Computed values

C15 LuRh2 [Fd-3m] was studied in GGA-PBE, where its calculated electronic band gap equals 0.00 eV. In the lab, LuRh2 (Fd-3m) shows a band gap of 0 eV (Laves, a metal, no gap).
KTlPb2S3 [P-1] was studied in r2SCAN+rVV10, where its density equals 5.95 g/cm3 and its cohesive energy Ec equals 3.40 eV/atom.
Within HSE, Cu2O(SO4) [Fddd] is found to have a site magnetic moment (max.) of 0.75 μB, a magnetization of 0.00 T and an energy of the lowest non-ferromagnetic order relative to the ferromagnetic state of -6 meV per magnetic atom. When Cu2O(SO4) (monoclinic dolerophanite, C2/m) is measured, the ordered moment is 0.86 μB (for Cu, 1.5 K, neutron powder diffraction). When CuS0.5O2.5 (alloy, C2/m) is measured, the saturation moment per atom is 0.0575 μB (along b, 1.5 K, neutron diffraction).
Within r²SCAN, ZnGa2GeO6 [Pna21] is found to have a density of 6.11 g/cm3, an energy above the convex hull of competing phases of 68 meV/atom and a cohesive energy Ec of 4.69 eV/atom.
MgNiO2 [P4/mmm] was studied in r²SCAN, where its density equals 5.24 g/cm3, its energy above the convex hull of competing phases equals -11 meV/atom and its cohesive energy Ec equals 5.10 eV/atom.
Within at 0 K, r2SCAN, TlBi3O4Cl2 [Amm2] is found to have a largest clamped electro-optic coefficient of 6.26 pm/V, a maximum clamped n³r/ε (ε along the applied field) of 2.45 pm/V and a constant-strain EO figure of merit n³r in the most favorable direction of 71.4 pm/V.
NiCoPd [P3m1] was studied in GGA-PBE, where its ΔHf equals 0.07 eV/atom.
Within r²SCAN, LaNiSn [P-6m2] is found to have a density of 7.30 g/cm3, a cohesive energy Ec of 4.55 eV/atom and a DOS at the Fermi level of 0.776 per eV per atom.
B1 CdTe was studied in r2SCAN+rVV10, where its lowest principal plasma energy equals 3.24 eV, its solar-weighted absorptance of a planar surface equals 62 %, its Q_LSP (−ε′/ε″) at 633 nm equals 0.00, its power reflection coefficient at 633 nm equals 38 %, its visible light transmittance of a film 10 nm thick equals 35 % and its variation of reflectance R with polarisation at 633 nm equals 0 points.
Within r²SCAN, Zr2Tl2B [P-3m1] is found to have a density of 9.47 g/cm3, an energy above the convex hull of competing phases of 39 meV/atom, a cohesive energy Ec of 4.72 eV/atom and a DOS at the Fermi level of 0.29 per eV per atom.
AlOF [R3m] was studied in r²SCAN, where its net spin moment equals 0.00 μ_B/atom.
KAs2BrCl6 [Ima2] was studied in r2SCAN+rVV10, where its V/N equals 30.1 Å³/atom.